With r2SCAN, we obtain for CrNi$_{5}$ (P4/mmm, #123) a magnetization M of 0.62 μB per atom.
Calculations on CoNi$_{3}$ (Pmmn, #59) with r2SCAN yield a magnetization M of 1.03 μB per atom. Experiment gives CoNi3 (Fm-3m) a saturation moment per atom of 0.9 μB (extrapolated to 0 K and infinite field, magnetic induction).
Calculations on HfCuF$_{6}$ (P-3, #147) with r2SCAN yield a magnetization M of 0.12 μB per atom.
Calculations on FeTaO4 (I-4m2) with r2SCAN+rVV10 yield a magnetization M of 0.00 μB per atom.
Calculations on Mn$_{3}$Co$_{4}$Ge$_{6}$ (Cmm2, #35) with r2SCAN yield a magnetization M of 0.80 μB per atom.
With r2SCAN+U, we obtain for Li$_{3}$V$_{2}$F$_{8}$ (P2$_{1}$/c, #14) a magnetization M of 0.38 μB per atom.
Calculations on Sc$_{2}$HfO$_{5}$ (Cmc2$_{1}$, #36) with r2SCAN yield a magnetization M of 0.00 μB per atom.
With r2SCAN, we obtain for FeCu$_{4}$Au$_{5}$ (P4/mmm, #123) a magnetization M of 0.00 μB per atom.
With r2SCAN+rVV10, we obtain for AsF (P2$_{1}$, #4) a magnetization M of 0.00 μB per atom.
With r2SCAN+rVV10, we obtain for HfGa (P4/mmm, #123) a magnetization M of 0.00 μB per atom.
With r2SCAN+rVV10, we obtain for C18H38FeN14Ni (P-1) a magnetization M of 0.03 μB per atom.
With PBEsol, we obtain for HgMn3Se3Te (P3m1) (spins ferromagnetic) a magnetization M of 1.86 μB per atom.
With r2SCAN, we obtain for Fe3Pt (Fm-3m) a magnetization M of 2.35 μB per atom. When Fe0.75Pt0.25 (Pm-3m) is measured, the saturation moment per atom is 2.15 μB.
Calculations on TiWCo$_{2}$Si$_{4}$ (P2/m, #10) with PBEsol yield a magnetization M of 0.00 μB per atom.
With r2SCAN, we obtain for FeRhIr$_{2}$ (Pmm2, #25) a magnetization M of 0.00 μB per atom.
Calculations on VS (P-6m2, #187) with r2SCAN yield a magnetization M of 0.00 μB per atom.